1. Sr2NiAuIn4 (No. 38): DFT-r2SCAN (remark: metallic, and in good metals electrons carry most of the heat) Pugh's ratio B/G 1.87, speed of longitudinal sound waves 3.40 km s⁻¹, transverse sound velocity 1.90 km s⁻¹, average speed of sound 2.11 km s⁻¹, T_Debye 216 K, minimum phonon thermal conductivity 0.47 W/m-K
2. Te2O5 (No. 4): phonons at Γ and the response to a field (r2SCAN) static dielectric constant ε_s (AMSET input) 14.0, effective phonon energy for polar optical scattering 59 meV
3. Cd3PBrI2 (No. 6): HISS+SOC calculated band-gap energy 2.51 eV
4. Rb2VBr5 (I4mm): rSCAN (remark: doubtful: the average over energy may be far from the value at the Fermi level itself, and can even change the other way) near-Fermi-level density of states (DOS, window half-width ≈ 0.2 eV) 0.696 states/eV per atom
5. tetragonal TlSe: r2SCAN+rVV10 calculated direct band gap with SOC 0.66 eV; vs experiment: smallest direct gap = 1.05 eV (along c, polarised optical measurement)
6. Y4PdSn8 (No. 25): DFT-r2SCAN electron occupation of the 5p subshell per tin atom 2.7, normalized first moment of the occupied Sn 5p projected density of states about E_F -2.73 eV
7. Sr4O2I3Br (No. 8): DFT-r2SCAN volume per atom 31.1 Å3/atom
8. LaAgIn5 (No. 123): r2SCAN+rVV10 shear modulus μ 25 GPa, elastic modulus 67 GPa
9. YPt4B (No. 191): DFT-r2SCAN shear modulus μ 70.1 GPa, elastic modulus 188 GPa, Poisson coefficient 0.35, crystal density 15.1 g/cm³, modulus of hydrostatic compression 203 GPa, universal anisotropy factor A_U 0.50
10. CoN2Se2 (No. 12): r2SCAN+rVV10 ΔH_f -0.15 eV/atom
11. Ge3SiC4 (Pm), Ga substituting for Si, 1 in 4: GFN1-xTB (tight binding) (remark: doubtful: it relaxed to a cell whose proportions differ from the given one's by over 8%) near-Fermi-level density of states (DOS, window half-width ≈ 0.4 eV) 0.260 states/eV per atom
12. Ba5Sb2AsO (No. 36): r2SCAN+rVV10 shifted to the HSE06 gap calculated absorption threshold measured from the band-gap energy 0.12 eV, energy at which direct absorption first reaches 10 per micrometre 0.85 eV, α_dir(589 nm) 16 per μm, theoretical maximum power conversion efficiency of a 0.5 μm thick solar cell from direct absorption 16.3 %
13. Fr3Na2F5 (No. 139): DFT-r2SCAN E_above_hull 17 meV atom⁻¹, crystal density 6.04 g/cm³, formation energy with SOC -2.822 eV/atom
14. Rb2CoTe2 (No. 72): r2SCAN+rVV10 volume per atom 37.2 Å3/atom
15. V2.5Cr2.5Si3 (No. 140), random solid solution: DFT-r2SCAN mixing energy per atom (ΔE_mix) 0.5 meV atom⁻¹, enthalpic interaction parameter 0.003 eV per shared site, crystal density 5.61 g/cm³, excess volume relative to Vegard's law 1.1 %
16. Cs3AuI2 (No. 139): DFT-PBEsol electron effective mass 0.54 mₑ